CoTi$_6$N$_3$ (P2$_1$/m, monoclinic) was studied in r2SCAN meta-GGA, where its average volume per atom equals 12.0 A^3/atom.

Within PET-MAD-S 1.6 (machine-learned potential), Y$_3$Sc$_3$RhPbSi (P$\bar{6}$, hexagonal) (-2.4% (0001) biaxial strain) is found to have an average volume per atom of 23.4 A^3/atom.

Ti$_3$Rh$_5$ (P4/mmm, tetragonal) was studied in DFT (PBEsol), where its average volume per atom equals 14.4 A^3/atom. As measured, Ti3Rh5 (Pbam) has a volume of 14.24 Å³/atom (diffraction).

Within r2SCAN meta-GGA, Au$_2$Ag$_8$InSb (C2/m, monoclinic) is found to have an average volume per atom of 18.3 A^3/atom.

W$_2$CoPt (Pmm2, orthorhombic) was studied in r2SCAN meta-GGA, where its average volume per atom equals 14.2 A^3/atom.

Within r2SCAN meta-GGA, La$_2$RhPt$_3$Ga$_4$ (P$\bar{4}$m2, tetragonal) is found to have an average volume per atom of 19.3 A^3/atom.

Ga$_2$TeSe (R3m, rhombohedral) was studied in r2SCAN+rVV10, where its average volume per atom equals 27.6 A^3/atom.

Within optB86b-vdW, Li(H$_2$SeO$_3$)(HSeO$_3$) (Pc, monoclinic) is found to have an average volume per atom of 10.7 A^3/atom. When Li(H2SeO3)(HSeO3) (Pc) is measured, the volume is 10.82 Å³/atom (diffraction).

LaZrNi2Ge2 (P-3m1) was studied in r2SCAN meta-GGA, where its average volume per atom equals 18.4 A^3/atom.

Within r2SCAN+U, Li2TlMnCl8 (P-1) is found to have an average volume per atom of 23.5 A^3/atom.

Within r2SCAN meta-GGA, MgMoN$_2$ (P6$_3$/mmc, hexagonal) (+2% uniaxial strain parallel to [0001]) is found to have an average volume per atom of 9.8 A^3/atom. Measurements on unstrained MgMoN2 (P63/mmc) find a volume of 9.68 Å³/atom (298 K, diffraction).

Within r2SCAN meta-GGA, Y2Zr6N9 (P-31m) is found to have an average volume per atom of 13.3 A^3/atom.

Within r2SCAN meta-GGA, CsPaIrO$_6$ (Imma, orthorhombic) is found to have an average volume per atom of 17.5 A^3/atom.

MgNi2 (Pnma) was studied in HISS, where its average volume per atom equals 12.2 A^3/atom. As measured, MgNi2 (P63/mmc) has a volume of 13.29 Å³/atom (diffraction).

Within DFT-LDA, hcp Au is found to have an average volume per atom of 16.6 A^3/atom. In experiments on Au (P63/mmc), the volume is 17.77 Å³/atom (diffraction).

Within r2SCAN+U+rVV10, CaCuO$_2$ (Cmmm, orthorhombic) is found to have an average volume per atom of 11.6 A^3/atom.

Within r2SCAN meta-GGA, Ba2Ag6Ga3 (P-62m) is found to have an average volume per atom of 23.7 A^3/atom.

Within BEEF-vdW, Ti$_2$MoAu (Ama2, orthorhombic) is found to have an average volume per atom of 16.5 A^3/atom.

Within PET-MAD-S 1.6 (machine-learned potential), ZrAgIn (F$\bar{4}$3m, cubic) is found to have an average volume per atom of 22.8 A^3/atom.

Ba$_3$Sc$_2$Ge$_4$O$_{14}$ (C2, monoclinic) was studied in r2SCAN meta-GGA, where its average volume per atom equals 14.9 A^3/atom.

BaCuBi (P6$_3$/mmc, hexagonal) was studied in r2SCAN+rVV10, where its average volume per atom equals 30.2 A^3/atom. As measured, it has a volume of 30.43 Å³/atom (diffraction).

Nb$_4$WSi$_3$ (I4/mcm, tetragonal) was studied in PET-OMat-S (machine-learned potential), where its average volume per atom equals 15.9 A^3/atom.

Within PET-OMat-S+D3(BJ) (machine-learned potential), Cd$_4$Hg$_3$S$_6$Se (R3m, rhombohedral) is found to have an average volume per atom of 26.0 A^3/atom.

Y4AsSe3 (I4/mmm) was studied in r2SCAN+rVV10, where its average volume per atom equals 23.9 A^3/atom.

MoS$_3$ (Imma, orthorhombic) (-1% (001) biaxial strain) was studied in CHGNet 0.3.0 (machine-learned potential), where its average volume per atom equals 19.2 A^3/atom.

FeB-type TiB was studied in r2SCAN meta-GGA, where its average volume per atom equals 10.6 A^3/atom. Experiment gives it a volume of 10.67 Å³/atom (diffraction).

Within r2SCAN+rVV10, RhInSb$_2$ (Cmce, orthorhombic) is found to have an average volume per atom of 21.9 A^3/atom.

Within DFT (PBEsol), B2AsBi (R3m) (+2% uniaxial strain along [11-20]) is found to have an average volume per atom of 17.0 A^3/atom.

Ti$_4$GaC$_2$S (P$\bar{6}$m2, hexagonal) was studied in HSE06 hybrid DFT, where its average volume per atom equals 12.9 A^3/atom.

KNa$_2$VF$_6$ (P2$_1$/c, monoclinic) was studied in r2SCAN+U, where its average volume per atom equals 14.2 A^3/atom.

Within HISS, beta-ZrSi (Cmcm) is found to have an average volume per atom of 17.3 A^3/atom. Experiment gives it a volume of 17.49 Å³/atom (diffraction).

Bi2Ga2Te3S3 (Pm) was studied in rVV10, where its average volume per atom equals 27.9 A^3/atom.